We ran r2SCAN meta-GGA on Ba1 Ga2 Sr1 [Amm2, orthorhombic] and found that its resistivity times mean free path along worst axis is 48.7 ×10⁻¹⁶ Ω m² and its spin polarisation of current is -27 %. When α-zinc diphosphide is calculated with r2SCAN meta-GGA, the band gap's slope at 300 K (by vibrations at a fixed lattice) is -0.37 meV/K, the band gap's zero point shift (by vibrations at a fixed lattice) is -87 meV and the band gap's shift at 300 K (by vibrations at a fixed lattice) is -155 meV. We ran r2SCAN meta-GGA on Ba2 Li1 Sn6 [Cmmm, orthorhombic] and found that its bulk modulus is 34 GPa. We ran r2SCAN meta-GGA on Ca1 Mg4 Zn1 [Pmma, orthorhombic] and found that its bulk modulus is 37 GPa. When Co4 Y3 [Immm, orthorhombic] is calculated with r2SCAN meta-GGA, the volume is 19.3 Å³/atom. When AlB2-type VB2 [P6/mmm] is calculated with r2SCAN meta-GGA, the interband ε2 (0.5 eV) is 12, the interband ε2 (0.75 eV) is 21, the interband ε2 (1 eV) is 56, the interband ε2 (1.25 eV) is 46, the interband ε2 (1.5 eV) is 32 and the interband ε2 (2 eV) is 14. We ran r2SCAN+rVV10 on Bi2 Ni1 Y6 [P-62m, hexagonal] and found that its bulk modulus is 62 GPa. We ran r2SCAN+rVV10 on Cs2SrCdSb2 [Pmc21] and found that its bulk over shear modulus is 1.54, its longitudinal sound speed is 2.87 km/s, its transverse sound speed is 1.69 km/s, its mean sound speed is 1.87 km/s, its Debye temperature is 167 K and its minimum lattice thermal conductivity is 0.31 W/(m K). We ran r2SCAN+rVV10 on Al1 H4 K1 O14 P4 [P-1, triclinic] and found that its energy above hull is 0.0 meV/atom, its cohesive energy is 5.07 eV/atom and its density is 2.66 g/cm³. We ran r2SCAN meta-GGA on Sn substituting for Ge or Si at the NiSi₀.₅Ge₀.₅(010)/Si₀.₅Ge₀.₅(001) interface (impurity sheet density 1.62×10¹⁴ cm⁻²) (remark: an idealized interface; this method failed its lab check) and found that its energy relative to the main interface site (in place of Ge, in the first atomic layer of Si0.5Ge0.5) is 0.00 eV, its energy relative to the main interface site (in place of Ge, in the third atomic layer of NiSi0.5Ge0.5) is 0.19 eV and its energy relative to the main interface site (in place of Ge, in the interior of NiSi0.5Ge0.5) is 0.35 eV. When S substituting for N (next to 3 Ti and 3 Zr) in ZrTi2VN4 [R-3m] (1 in 16) is calculated with r2SCAN+D3(BJ)-ATM, the density of states within about 0.4 eV of the Fermi level is 0.476 states/eV per atom, the spin polarisation near the Fermi level is 24.15 %, the net spin moment of the cell is 5.047 μB and the largest spin moment on one atom is 1.515 μB. We ran r2SCAN meta-GGA on Al1 Cu1 Pt1 Zn1 [F-43m, cubic] and found that its unscreened plasma energy of free electrons is 8.52 eV, its lowest plasmon is 2.45 eV, its width of clear window above plasmon is 0.00 eV, its plasmonic quality −ε1/ε2 at 633 nm is 4.4, its sunlight absorbed by an opaque piece is 23 % and its daylight through a 10 nm film is 66 %. We ran r2SCAN+U+rVV10 on H2 I5 Mn1 [P1, triclinic] and found that its electron density of states mass is 3.4 m_e, its effective density of conduction states at 300 K is 1.6e+20 per cm³, its distance to the next conduction band of its spin is 2.68 eV, its hole mass is 2.6 m_e, its hole density of states mass is 5.2 m_e and its effective density of valence states at 300 K is 3e+20 per cm³. We ran r2SCAN meta-GGA on Ca2Pt2Ge3 [Cmcm] and found that its absorption of a small sphere in water (400 to 700 nm) is 12 μm²/μm³ and its absorption of a small sphere in water (700 to 1350 nm) is 6.0 μm²/μm³. When La5 Pt2 Si2 [Cmce, orthorhombic] is calculated with r2SCAN meta-GGA, the plasma frequency is 1.92 eV, the rms Fermi velocity is 2.06 ×10⁵ m/s, the resistivity times mean free path is 29.6 ×10⁻¹⁶ Ω m², the lowest plasma frequency is 1.50 eV, the highest plasma frequency is 2.15 eV and the resistivity times mean free path along best axis is 24.0 ×10⁻¹⁶ Ω m². We ran HSE06 hybrid DFT on cesium hexafluoroarsenate [R-3, rhombohedral] and found that its calculated least direct gap is 8.39 eV. When the Ge_Si-Hᵢ complex in diamond cubic silicon is calculated with r2SCAN meta-GGA, the metastable transition level above valence band (+1/0) is 0.64 eV and the metastable transition level above valence band (0/-1) is 0.34 eV. When a F5 O1 Sn2(11-1) slab [C2/m, monoclinic] (terminated by F over F, F, Sn and F, from the bulk band edges) is calculated with r2SCAN meta-GGA, the surface ionization energy is 9.14 eV. When La3Pd2In3 [C2/m] is calculated with r2SCAN meta-GGA, the volume is 26.7 Å³/atom. When Cd4AsTe2I [I-42m] is calculated with r2SCAN+rVV10, the energy above hull is 15 meV/atom, the cohesive energy is 2.28 eV/atom, the density is 5.55 g/cm³ and the formation energy with spin-orbit coupling is -0.420 eV/atom. We ran MACE-MPA-0 (machine-learned potential) on N1 V3 [P6₃22, hexagonal] and found that its lowest optical phonon at the zone centre (negative if imaginary) is 87.29 cm⁻¹. When Ba2ZnO2Br2 [C2/m] is calculated with DD-RSH-CAM, the calculated smallest direct gap is 6.629 eV. We ran r2SCAN+U shifted to the HSE06 gap on Co1 Fe1 O12 Ta4 [Cmmm, orthorhombic] and found that its calculated onset above band gap is 0.50 eV, its onset of direct absorption at 10 per μm is 4.14 eV, its direct absorption at 589 nm is 0.00 per μm and its efficiency of an ideal solar cell 0.5 μm thick by direct absorption is 3.3 %. When Ba2 Bi1 Sb2 [Immm, orthorhombic] is calculated with MACE-MPA-0 (machine-learned potential), the formation energy is -0.85 eV/atom. We ran r2SCAN+rVV10 on a B1 S4 Sb1 Sn1(10-1) slab [P2₁, monoclinic] (terminated by Sn over S) and found that its tensile surface stress averaged over directions is -0.1 N/m. When Ca2Rh3Pt2B4 [Fmmm] is calculated with r2SCAN meta-GGA, the density of states within about 0.4 eV of the Fermi level is 0.288 states/eV per atom. When cesium hexafluorohafnate [P-3m1, trigonal] is calculated with PBE0 (remark: without LO-TO splitting), the highest zone-center phonon frequency is 580 cm-1. We ran r2SCAN+rVV10 shifted to the HSE06 gap on C₁₁H₁₀O₂ [P-1, triclinic] and found that its onset of direct absorption at 1 per μm is 3.53 eV, its calculated onset above band gap is 0.03 eV, its onset of direct absorption at 10 per μm is 3.57 eV, its direct absorption at 589 nm is 0.00 per μm and its efficiency of an ideal solar cell 0.5 μm thick by direct absorption is 1.1 %. When rock-salt niobium carbide [Fm-3m, cubic] is calculated with r2SCAN meta-GGA, the volume is 11.2 Å³/atom. Measurements on it find a volume of 11.16 Å³/atom (diffraction). When P3 Se1 Y4 [I4/mmm, tetragonal] is calculated with r2SCAN meta-GGA, the volume is 23.1 Å³/atom. When Co1 Mn1 Nb1 [Imma, orthorhombic] is calculated with r2SCAN meta-GGA, the interband ε2 (0.5 eV) is 87, the interband ε2 (0.75 eV) is 51, the interband ε2 (1 eV) is 39, the interband ε2 (1.25 eV) is 44, the interband ε2 (1.5 eV) is 41 and the interband ε2 (2 eV) is 31. When K3 La2 Se6 U1 [C2/m, monoclinic] is calculated with HSE06 hybrid DFT, the calculated band gap is 1.40 eV.